Calculated properties

1. Li6Si2O7 in P-42_1m, No. 113: DFT (r2SCAN) NLO coefficient d_powder 0.08 pm/V, maximum SHG coefficient d for parallel pump and harmonic polarizations 0.11 pm/V, Miller's ratio 0.021 pm/V
2. cebaite Ba3Ce2(CO3)5F2: r2SCAN+U V/N 13.3 Å³ per atom [experiment: volume = 13.35 Å³/atom (diffraction)]